The first ionization energy of actinium (Ac) is 5.38 eV. What is the first ionization energy of lanthanum (La)? It is 5.58 eV. The first ionization energy of terbium (Tb) is 5.86 eV. Titanium (Ti)'s first ionization energy is 6.83 eV.